Laboratory data

compound, source, conventional cell volume [Å³]
"MgPb2WO6 (Pnma, 40 atoms per cell, diffraction)", experimental, 515
"SrFe12O19 (magnetoplumbite (M-type), P63/mmc, 64 atoms per cell, 298 K)", experimental, 686
"NdGa3Cu (I4mm, Z = 2, 293 K, diffraction)", experimental, 184
"Al2Cd3Si3O12 (Ia-3d, 160 atoms per cell, diffraction)", experimental, 1630
"SrCo3P4O14 (P21/c, Z = 2, 293 K, diffraction)", experimental, 507
"PuZn2 (Cu2Mg type, Fd-3m, Z = 8, Pu-rich)", experimental, 467
"HoNi4B (P6/mmm, Z = 2, 300 K, diffraction)", experimental, 148
"Cs2IrF6 (hexagonal, P-3m1, 9 atoms per cell, X-ray powder diffraction)", experimental, 169
"TbRu4P12 (filled skutterudite, Im-3, 34 atoms per cell)", experimental, 518
"CaCu3V4O12 (Im-3, 40 atoms per cell, polycrystal)", experimental, 386
"ErMg (CsCl type, Pm-3m, Z = 1, 298 K)", experimental, 53
"SrHCl (P4/nmm, Z = 2, diffraction)", experimental, 117
"UCrC2 (Pnma, 16 atoms per cell)", experimental, 185
"Cl (Cmce, 8 atoms per cell, 55 K, diffraction)", experimental, 223
"LiH5C4O2 (C2/c, 96 atoms per cell, 294 K, diffraction)", experimental, 947
"CoH8C6O4 (C2/c, Z = 4, 120 K, diffraction)", experimental, 695